| Formula | Symmetry | System | Theory | Bulk modulus [GPa] | lab value |
|---|---|---|---|---|---|
| Be | P63/mmc | - | PBEsol | 124 | bulk modulus 110 GPa (hcp) |
| GaYN2 | Pmc21 | - | SevenNet-l3i5 (machine-learned potential) | 132 | - |
| Pt2CuZn | I4/mmm | - | r²SCAN+rVV10 | 215 | - |
| AgAu | P4/mmm | - | PBEsol | 147 | - |
| HfNbC | R3m | - | PBEsol | 183 | - |
| BAsS4 | I-4 | - | r2SCAN | 35 | - |
| SrGaGeH | P3m1 | - | PBEsol | 52 | - |
| B2 ScRu | - | - | LDA | 168 | - |
| AgCuAl2 | P3m1 | - | SevenNet-0 (machine-learned potential) | 109 | - |
| Sr2PdO3 | Immm | - | PBEsol | 110 | - |
| HfNbNi4Si4 | P4/mmm | - | r2SCAN | 198 | - |
| CsPTeO6 | P312 | - | r²SCAN+rVV10 | 76 | - |
| rock-salt PbSe | Fm-3m | at 6 GPa | PET-OMAD-S (machine-learned potential) | 77 | PbSe (cubic, Fm-3m) at ambient pressure: bulk modulus 54 GPa (from single-crystal elastic constants) |
| ordered In0.5Al0.5P0.5Sb0.5 | P3m1 | - | PBEsol | 56 | - |
| Ti2Al3C4 | P63/mmc | - | PBE | 192 | - |
| CuRh | P4/mmm | - | PBEsol | 220 | - |
| ordered Cs0.5K0.5Au | Fm-3m | - | r²SCAN+rVV10 | 18 | - |
| AgTi3Te6 | P-31m | - | r²SCAN+rVV10 | 42 | - |
| α-magnesium | - | - | PET-OMAD-S (machine-learned potential) | 36 | bulk modulus 35.6 GPa (experimental value quoted from the AIP Handbook) |
| RbCuO2 | Cmcm | - | r²SCAN+rVV10 | 40 | - |
| SrPdTl2 | Cmcm | - | r2SCAN | 48 | - |
| V2CrB2P2 | P63/mmc | - | r2SCAN | 235 | - |
| CeNi4B | P6/mmm | - | PBE | 158 | - |
| ErRe2SiC | Cmcm | - | r2SCAN | 223 | - |
| Ca3Ni7B2 | R-3m | - | PBE | 104 | - |
| Sc2GaN3 | I4/mmm | - | PBEsol | 210 | - |
| B11 TiAu | P4/nmm | - | r2SCAN | 156 | - |
| Pt2CuAl | P4/mmm | - | PBEsol | 225 | - |
| chalcopyrite lithium indium telluride | I-42d | - | PET-OMAD-S (machine-learned potential) | 27 | - |
| TaRuN | P4/nmm | - | PBEsol | 320 | - |
| ordered Ge0.25Si0.75 | P-4m2 | - | PBEsol | 88 | - |
| Co2SiSe3 | P21 | - | r²SCAN+rVV10 | 132 | - |